First-principles data

Task: estimate the MACE-MPA-0 (machine-learned potential) result for HfCr2TiN2 (hafnium chromium titanium nitride) (space group Pm) ([100]–[010] shear strain: +1.5%).
Answer: strain energy per atom 0.841 meV per atom and stress in shear 1.519 GPa

Q: What does r²SCAN+rVV10 shifted to the HSE06 gap give for K3NdTb2Te6 (potassium neodymium terbium telluride) (space group C2/m) (remark: 4f levels left out)?
A: The theoretical offset of the absorption onset above the band gap is 0.88 eV, the absorption threshold for vertical transitions at α = 10 μm⁻¹ is 2.87 eV, the direct absorption coefficient at 589 nm is 0.00 per μm and the theoretical maximum power conversion efficiency of a 0.5 μm thick solar cell from direct absorption is 5.0 %.

Task: estimate the r²SCAN with HSE06 band edges result for interstitial H in Ca3Cu2Zn2As4 (space group P-3m1) (in the growth that favours it most).
Answer: defect formation energy at mid-gap 0.93 eV

Q: What does r2SCAN give for Ca4Ti4GeSi3O20 (space group P1) (remark: without LO-TO splitting)?
A: The top zone-centre optical mode is 992 cm-1.

Q: What does LDA give for MgZnSSe (space group Pm)?
A: The mean atomic volume is 21.7 Å³ per atom.

Task: estimate the r²SCAN with HSE06 band edges result for the Au self-interstitial in ZnAu2F8 (zinc gold fluoride) (space group P21/c) (at the chemical potential limit most favorable to the defect).
Answer: defect formation energy of the +1 charge state for E_F at the valence band edge -0.21 eV, defect formation energy of the 0 charge state for E_F at the valence band edge 2.51 eV and defect formation energy of the -1 charge state for E_F at the valence band edge 5.71 eV

Task: estimate the LAK result for magnesium ferrite (MgFe2O4) (space group Imma).
Answer: bulk modulus K 181 GPa
Measurements on MgFe2O4 (alloy, Fd-3m) find a bulk modulus of 176.3 GPa (ultrasonics at 300 MPa).

Q: What does r²SCAN+rVV10 give for CuInZrTeSe2 (space group Cmcm)?
A: The imaginary dielectric function ε_2 (interband only) at 0.5 eV is 3.6, the imaginary dielectric function ε_2 (interband only) at 0.75 eV is 3.9, the imaginary dielectric function ε_2 (interband only) at 1 eV is 5.0, the imaginary dielectric function ε_2 (interband only) at 1.25 eV is 4.7, the imaginary dielectric function ε_2 (interband only) at 1.5 eV is 6.7 and the imaginary dielectric function ε_2 (interband only) at 2 eV is 17.

Q: What does r²SCAN+rVV10 give for C6H14CuN4O12 (space group P-1)?
A: The stiffness matrix element C24 is -3.5 GPa, the stiffness matrix element C25 is 0.4 GPa, the stiffness matrix element C26 is -11.8 GPa, the stiffness matrix element C34 is -19.7 GPa, the stiffness matrix element C35 is -2.2 GPa and the stiffness matrix element C36 is -8.9 GPa.

Task: estimate the r2SCAN result for Nb2VSi2 (space group P4/mbm).
Answer: ρ_ph(300 K) in the ab plane 39.09 μΩ·cm, e-ph resistivity at 300 K (I ∥ c) 84.94 μΩ·cm, electron-phonon coupling constant λ 0.514 and conduction-electron mean free path at 300 K 3.213 nm

Q: What does r2SCAN give for intermetallic ScZr2Zn2 (space group P4/mbm)?
A: The mean atomic volume is 19.9 Å³ per atom.

Task: estimate the r²SCAN shifted to the HSE06 gap result for half-Heusler HfPtGe.
Answer: direct absorption coefficient at 589 nm 3.8 per μm and theoretical maximum power conversion efficiency of a 0.5 μm thick solar cell from direct absorption 15.8 %